Compound; Symmetry; System; Functional; Result; experiment
BaSb₂O₆; No. 162; -; DFT (PBEsol); "wavenumber of the lowest-lying optical phonon at the Brillouin zone centre (negative if imaginary) 90.91 cm^-1; isotropically averaged linear thermal expansion coefficient (TEC) at 300 K 5.013 ppm/°C; Grüneisen γ(300 K) 0.648; C_p(300 K) 170.64 J/(mol K); S(298.15 K) 191.52 J/(mol K)"; -
PbCl₂; No. 225; -; DFT (PBEsol); "wavenumber of the lowest-lying optical phonon at the Brillouin zone centre (negative if imaginary) 78.29 cm^-1; isotropically averaged linear thermal expansion coefficient (TEC) at 300 K 31.49 ppm/°C; Grüneisen γ(300 K) 2.817; C_p(300 K) 78.63 J/(mol K); S(298.15 K) 136.14 J/(mol K)"; PbCl2 (Pnma): linear thermal expansion coefficient 31 10⁻⁶/K (293 to 393 K), heat capacity 77.1 J/(mol K) (298 K), standard entropy 32.6 cal/(mol K) (single crystal, 298 K)
SrCu₂Si₂; No. 139; -; DFT (PBEsol); "wavenumber of the lowest-lying optical phonon at the Brillouin zone centre (negative if imaginary) 92.38 cm^-1; isotropically averaged linear thermal expansion coefficient (TEC) at 300 K 13.50 ppm/°C; Grüneisen γ(300 K) 1.675; C_p(300 K) 118.35 J/(mol K); S(298.15 K) 154.35 J/(mol K)"; -
Ca₃NGe; No. 221; -; PET-OMAD-S (machine-learned potential); "wavenumber of the lowest-lying optical phonon at the Brillouin zone centre (negative if imaginary) 116.4 cm^-1; isotropically averaged linear thermal expansion coefficient (TEC) at 300 K 12.55 ppm/°C; Grüneisen γ(300 K) 1.249; C_p(300 K) 115.55 J/(mol K); S(298.15 K) 157.10 J/(mol K)"; -
InGaAlSb3; Imm2; -; PET-OMAD-S (machine-learned potential); "wavenumber of the lowest-lying optical phonon at the Brillouin zone centre (negative if imaginary) 43.49 cm^-1; isotropically averaged linear thermal expansion coefficient (TEC) at 300 K 3.857 ppm/°C; Grüneisen γ(300 K) 0.418; C_p(300 K) 141.96 J/(mol K); S(298.15 K) 236.52 J/(mol K)"; -
C15 ScAl₂; -; -; DFT (PBEsol); "wavenumber of the lowest-lying optical phonon at the Brillouin zone centre (negative if imaginary) 159.6 cm^-1; isotropically averaged linear thermal expansion coefficient (TEC) at 300 K 11.63 ppm/°C; Grüneisen γ(300 K) 1.526; C_p(300 K) 69.15 J/(mol K); S(298.15 K) 75.54 J/(mol K)"; -
AgInSe₂; No. 166; -; DFT (PBEsol); "wavenumber of the lowest-lying optical phonon at the Brillouin zone centre (negative if imaginary) 50.01 cm^-1; isotropically averaged linear thermal expansion coefficient (TEC) at 300 K 18.86 ppm/°C; Grüneisen γ(300 K) 2.235; C_p(300 K) 102.12 J/(mol K); S(298.15 K) 177.52 J/(mol K)"; AgInSe2 (I-42d): linear thermal expansion coefficient 1.9 10⁻⁶/K (300 K)
Ru₂MoNi; No. 187; -; PET-OMAD-S (machine-learned potential); "wavenumber of the lowest-lying optical phonon at the Brillouin zone centre (negative if imaginary) 103.5 cm^-1; isotropically averaged linear thermal expansion coefficient (TEC) at 300 K 7.926 ppm/°C; α_⊥c(300 K) 7.900 ppm/°C; linear thermal expansivity along c at 300 K 7.980 ppm/°C; Grüneisen γ(300 K) 2.210; C_p(300 K) 95.20 J/(mol K)"; -
MgCd₂S₃; No. 156; -; PET-OMAD-S (machine-learned potential); "wavenumber of the lowest-lying optical phonon at the Brillouin zone centre (negative if imaginary) 37.99 cm^-1; isotropically averaged linear thermal expansion coefficient (TEC) at 300 K 4.168 ppm/°C; Grüneisen γ(300 K) 0.462; C_p(300 K) 137.10 J/(mol K); S(298.15 K) 199.38 J/(mol K)"; -
In₂AlP₂As; No. 119; -; DFT (PBEsol); "wavenumber of the lowest-lying optical phonon at the Brillouin zone centre (negative if imaginary) 55.27 cm^-1; isotropically averaged linear thermal expansion coefficient (TEC) at 300 K 4.160 ppm/°C; Grüneisen γ(300 K) 0.563; C_p(300 K) 135.06 J/(mol K); S(298.15 K) 185.28 J/(mol K)"; -
AgMo₃; No. 221; -; PET-OMAD-S (machine-learned potential); "wavenumber of the lowest-lying optical phonon at the Brillouin zone centre (negative if imaginary) 133.8 cm^-1; isotropically averaged linear thermal expansion coefficient (TEC) at 300 K 10.13 ppm/°C; Grüneisen γ(300 K) 2.755; C_p(300 K) 96.68 J/(mol K); S(298.15 K) 133.00 J/(mol K)"; -
HfSTe; No. 216; -; PET-OMAD-S (machine-learned potential); "wavenumber of the lowest-lying optical phonon at the Brillouin zone centre (negative if imaginary) 45.24 cm^-1; isotropically averaged linear thermal expansion coefficient (TEC) at 300 K 12.33 ppm/°C; Grüneisen γ(300 K) 0.939; C_p(300 K) 71.52 J/(mol K); S(298.15 K) 115.50 J/(mol K)"; -
VRuN; P4/nmm; -; DFT (PBEsol); "wavenumber of the lowest-lying optical phonon at the Brillouin zone centre (negative if imaginary) 133.4 cm^-1; isotropically averaged linear thermal expansion coefficient (TEC) at 300 K 7.153 ppm/°C; Grüneisen γ(300 K) 2.106; C_p(300 K) 61.95 J/(mol K); S(298.15 K) 64.50 J/(mol K)"; -
chalcopyrite CuInTe₂; -; -; DFT (PBEsol); "wavenumber of the lowest-lying optical phonon at the Brillouin zone centre (negative if imaginary) 49.18 cm^-1; isotropically averaged linear thermal expansion coefficient (TEC) at 300 K 7.710 ppm/°C; Grüneisen γ(300 K) 0.868; C_p(300 K) 97.28 J/(mol K); S(298.15 K) 173.40 J/(mol K)"; linear thermal expansion coefficient 7.1 10⁻⁶/K, standard entropy 180.8 J/(mol K) (298 K, integrated from measured Cp, low-temperature calorimetry)
AlB2-type YB₂; -; -; PET-OMAD-S (machine-learned potential); "wavenumber of the lowest-lying optical phonon at the Brillouin zone centre (negative if imaginary) 349.3 cm^-1; isotropically averaged linear thermal expansion coefficient (TEC) at 300 K 7.387 ppm/°C; α_⊥c(300 K) 7.933 ppm/°C; linear thermal expansivity along c at 300 K 6.296 ppm/°C; Grüneisen γ(300 K) 1.347; C_p(300 K) 54.57 J/(mol K)"; linear thermal expansion coefficient 9.4 10⁻⁶/K (AlB2 type, along a, 293 to 873 K), linear thermal expansion coefficient 9.4 10⁻⁶/K (in the basal plane, 300 to 900 K), linear thermal expansion coefficient 8.5 10⁻⁶/K (along c, 300 to 900 K)
half-Heusler MgCuSn; -; -; PET-OMAD-S (machine-learned potential); "wavenumber of the lowest-lying optical phonon at the Brillouin zone centre (negative if imaginary) 160.8 cm^-1; isotropically averaged linear thermal expansion coefficient (TEC) at 300 K 17.40 ppm/°C; Grüneisen γ(300 K) 1.737; C_p(300 K) 72.96 J/(mol K); S(298.15 K) 104.64 J/(mol K)"; -
AlBP₂; No. 115; -; DFT (PBEsol); "wavenumber of the lowest-lying optical phonon at the Brillouin zone centre (negative if imaginary) 179.4 cm^-1; isotropically averaged linear thermal expansion coefficient (TEC) at 300 K 3.343 ppm/°C; α_⊥c(300 K) 3.348 ppm/°C; linear thermal expansivity along c at 300 K 3.333 ppm/°C; Grüneisen γ(300 K) 0.585; C_p(300 K) 74.40 J/(mol K)"; -
Ga₃As₂Sb; No. 119; -; PET-OMAD-S (machine-learned potential); "wavenumber of the lowest-lying optical phonon at the Brillouin zone centre (negative if imaginary) 60.76 cm^-1; isotropically averaged linear thermal expansion coefficient (TEC) at 300 K 7.030 ppm/°C; Grüneisen γ(300 K) 0.751; C_p(300 K) 141.84 J/(mol K); S(298.15 K) 212.88 J/(mol K)"; -
GaAl₂N₃; No. 119; -; PET-OMAD-S (machine-learned potential); "wavenumber of the lowest-lying optical phonon at the Brillouin zone centre (negative if imaginary) 203.8 cm^-1; isotropically averaged linear thermal expansion coefficient (TEC) at 300 K 3.487 ppm/°C; Grüneisen γ(300 K) 0.794; C_p(300 K) 97.80 J/(mol K); S(298.15 K) 76.02 J/(mol K)"; -
chalcopyrite AgGaS2; I-42d; -; DFT (PBEsol); "wavenumber of the lowest-lying optical phonon at the Brillouin zone centre (negative if imaginary) 34.81 cm^-1; isotropically averaged linear thermal expansion coefficient (TEC) at 300 K 5.445 ppm/°C; Grüneisen γ(300 K) 0.656; C_p(300 K) 91.16 J/(mol K); S(298.15 K) 136.08 J/(mol K)"; linear thermal expansion coefficient 3.33 10⁻⁶/K (chalcopyrite, 301 K, average over axes, X-ray powder diffraction), heat capacity 97.6 J/(mol K) (292 K), standard entropy 145.1 J/(mol K) (298 K, EMF)
cubic CaF₂; -; -; DFT (PBEsol); "wavenumber of the lowest-lying optical phonon at the Brillouin zone centre (negative if imaginary) 254.0 cm^-1; isotropically averaged linear thermal expansion coefficient (TEC) at 300 K 18.50 ppm/°C; Grüneisen γ(300 K) 1.786; C_p(300 K) 67.59 J/(mol K); S(298.15 K) 69.18 J/(mol K)"; linear thermal expansion coefficient 19 10⁻⁶/K (293 K), Grüneisen parameter 1.9 (298 K, from thermal expansion, thermal and elastic data), heat capacity 66.9 J/(mol K) (fluorite, single crystal, 296.5 K), standard entropy 68.5 J/(mol K) (298 K)
WRuSi; F-43m; -; DFT (PBEsol); "wavenumber of the lowest-lying optical phonon at the Brillouin zone centre (negative if imaginary) 214.5 cm^-1; isotropically averaged linear thermal expansion coefficient (TEC) at 300 K 4.660 ppm/°C; Grüneisen γ(300 K) 1.470; C_p(300 K) 67.56 J/(mol K); S(298.15 K) 77.58 J/(mol K)"; -
antifluorite K₂Te; -; -; PET-OMAD-S (machine-learned potential); "wavenumber of the lowest-lying optical phonon at the Brillouin zone centre (negative if imaginary) 103.2 cm^-1; isotropically averaged linear thermal expansion coefficient (TEC) at 300 K 24.13 ppm/°C; Grüneisen γ(300 K) 1.050; C_p(300 K) 75.33 J/(mol K); S(298.15 K) 145.65 J/(mol K)"; -
K₂PdC₂; No. 164; -; DFT (PBEsol); "wavenumber of the lowest-lying optical phonon at the Brillouin zone centre (negative if imaginary) 52.68 cm^-1; isotropically averaged linear thermal expansion coefficient (TEC) at 300 K 21.14 ppm/°C; α_⊥c(300 K) 36.18 ppm/°C; linear thermal expansivity along c at 300 K -8.933 ppm/°C; Grüneisen γ(300 K) 1.164; C_p(300 K) 106.90 J/(mol K)"; -
In₂AlSb₂As; No. 119; -; PET-OMAD-S (machine-learned potential); "wavenumber of the lowest-lying optical phonon at the Brillouin zone centre (negative if imaginary) 49.01 cm^-1; isotropically averaged linear thermal expansion coefficient (TEC) at 300 K 6.779 ppm/°C; Grüneisen γ(300 K) 0.770; C_p(300 K) 142.32 J/(mol K); S(298.15 K) 233.46 J/(mol K)"; -
gamma TiAl; -; pressure: 2 GPa; PET-OMAD-S (machine-learned potential); "wavenumber of the lowest-lying optical phonon at the Brillouin zone centre (negative if imaginary) 274.8 cm^-1; isotropically averaged linear thermal expansion coefficient (TEC) at 300 K 9.935 ppm/°C; Grüneisen γ(300 K) 1.454; C_p(300 K) 44.88 J/(mol K); S(298.15 K) 47.02 J/(mol K)"; "TiAl (δ) at ambient pressure: standard entropy 52.3 J/(mol K) (298 K); TiAl (γ, P4/mmm) at ambient pressure: linear thermal expansion coefficient 11 10⁻⁶/K (polycrystal, 300 K)"
antiperovskite Sc₃InC; No. 221; -; PET-OMAD-S (machine-learned potential); "wavenumber of the lowest-lying optical phonon at the Brillouin zone centre (negative if imaginary) 138.0 cm^-1; isotropically averaged linear thermal expansion coefficient (TEC) at 300 K 7.667 ppm/°C; Grüneisen γ(300 K) 1.152; C_p(300 K) 109.90 J/(mol K); S(298.15 K) 133.00 J/(mol K)"; -
γ-MoC; -; -; DFT (PBEsol); "wavenumber of the lowest-lying optical phonon at the Brillouin zone centre (negative if imaginary) 546.3 cm^-1; isotropically averaged linear thermal expansion coefficient (TEC) at 300 K 3.746 ppm/°C; α_⊥c(300 K) 3.905 ppm/°C; linear thermal expansivity along c at 300 K 3.428 ppm/°C; Grüneisen γ(300 K) 1.472; C_p(300 K) 34.82 J/(mol K)"; "MoC (hexagonal): linear thermal expansion coefficient 5.76 10⁻⁶/K; MoC (phase not stated): linear thermal expansion coefficient 5.67 10⁻⁶/K (298 to 1273 K), heat capacity 30.7 J/(mol K) (298 K)"
wurtzite ZnTe; -; pressure: 3 GPa; DFT (PBEsol); "wavenumber of the lowest-lying optical phonon at the Brillouin zone centre (negative if imaginary) 32.71 cm^-1; isotropically averaged linear thermal expansion coefficient (TEC) at 300 K 4.748 ppm/°C; α_⊥c(300 K) 4.677 ppm/°C; linear thermal expansivity along c at 300 K 4.889 ppm/°C; Grüneisen γ(300 K) 0.606; C_p(300 K) 47.90 J/(mol K)"; "ZnTe (F-43m) at ambient pressure: linear thermal expansion coefficient 8.3 10⁻⁶/K; ZnTe (cubic, F-43m) at ambient pressure: linear thermal expansion coefficient 8.4 10⁻⁶/K (single crystal), linear thermal expansion coefficient 8.29 10⁻⁶/K (300 K); ZnTe (sphalerite, F-43m) at ambient pressure: heat capacity 51 J/(mol K) (298 K); ZnTe (zincblende, F-43m) at ambient pressure: Grüneisen parameter 0.07 (low-temperature limit, from thermal expansion)"
LiGaS2; I-42d; -; DFT (PBEsol); "wavenumber of the lowest-lying optical phonon at the Brillouin zone centre (negative if imaginary) 111.4 cm^-1; orientationally averaged electronic relative permittivity ε_r,∞ 5.018; isotropically averaged linear thermal expansion coefficient (TEC) at 300 K 8.998 ppm/°C; Grüneisen γ(300 K) 0.698; C_p(300 K) 87.00 J/(mol K); S(298.15 K) 103.00 J/(mol K)"; LiGaS2 (Pna21): linear thermal expansion coefficient 18.9 10⁻⁶/K (along b, 303 to 723 K, high-temperature powder X-ray diffraction), heat capacity 90.08 J/(mol K) (300 K, DSC)
Ru₃Ni; No. 187; -; DFT (PBEsol); "wavenumber of the lowest-lying optical phonon at the Brillouin zone centre (negative if imaginary) 131.1 cm^-1; isotropically averaged linear thermal expansion coefficient (TEC) at 300 K 6.753 ppm/°C; α_⊥c(300 K) 6.380 ppm/°C; linear thermal expansivity along c at 300 K 7.500 ppm/°C; Grüneisen γ(300 K) 2.015; C_p(300 K) 95.88 J/(mol K)"; -
Ti₂RuMo; No. 123; -; PET-OMAD-S (machine-learned potential); "wavenumber of the lowest-lying optical phonon at the Brillouin zone centre (negative if imaginary) 145.8 cm^-1; isotropically averaged linear thermal expansion coefficient (TEC) at 300 K 7.872 ppm/°C; Grüneisen γ(300 K) 1.672; C_p(300 K) 93.24 J/(mol K); S(298.15 K) 113.92 J/(mol K)"; -